orthorhombic LaGaO3 [Pnma], interstitial H | hybrid DFT (HSE06) | (-1/+1) transition level above the valence band 4.24 eV | (-1/+1) transition level below the conduction band 1.18 eV
CdHg2Zn2Se5 [I-4m2, no. 119] | DFT-LDA | mean atomic volume 25.3 Å³/atom
RbLuHgS3 [Cmcm, no. 63] | r²SCAN+rVV10 | nearest-neighbour Hg–S distance 2.44 Å | nearest-neighbour Lu–S distance 2.73 Å | nearest-neighbour Rb–S distance 3.31 Å
CSe2 [P-3m1] | vdW-DF-C09 (remark: doubtful: it includes the strain energy of another functional's geometry) | formation energy per atom 1.32 eV atom⁻¹
ZnInGaO4 [R3m, no. 160] | AMSET without the carriers' screening of phonons (r²SCAN's bands fitted to HSE06's, with spin-orbit coupling) | electron mobility at 900 K (AMSET) 24 cm²/(V s) | AMSET-calculated power factor (PF) at 900 K, maximised over electron concentration 2.9 μW/(cm K²) | AMSET-predicted Seebeck coefficient α at 900 K for 10¹⁹ cm⁻³ electron doping -249 uV/K | peak n-type ZT at 900 K with an assumed lattice thermal conductivity 0.21 | AMSET electron mobility along the second-best axis at 900 K 24 cm²/(V s) | polar optical phonon scattering rate of electrons in the pure crystal at 900 K 270.8 per ps
ordered Zn0.75Hg0.25Sn2 [Pm-3m, no. 221] | r²SCAN+SOC | calculated band-gap energy 0.00 eV
La2PtCu3Sn4 [P-4m2, no. 115] | DFT (r2SCAN) | real dielectric function ε1(633 nm) -2.7 | imaginary part of the relative permittivity at 633 nm 19
HfRhSi2 [Pmn21] | r²SCAN+rVV10 | formation energy per atom -0.76 eV atom⁻¹
RaAlH5 [Pna21, no. 33] | r²SCAN shifted to the HSE06 gap | static refractive index n(0) 2.01 | electronic dielectric constant 4.04 | real part of the complex refractive index at 589 nm 2.07 | optical anisotropy Δn in the long-wavelength limit 0.018 | Δn at 589 nm 0.019 | Abbe's number 22
NaAgCoBr4 [I-4, no. 82] | hybrid DFT (HSE06) | calculated band-gap energy 3.57 eV
ErMn7O12 [Im-3, no. 204] | r²SCAN+U (remark: 4f moments left out) | net spin moment 1.40 μB per atom
zinc-blende ZnS [F-43m] | hybrid DFT (HSE06) | mean atomic volume 20.0 Å³/atom; vs measured: volume 19.78 Å³/atom (diffraction)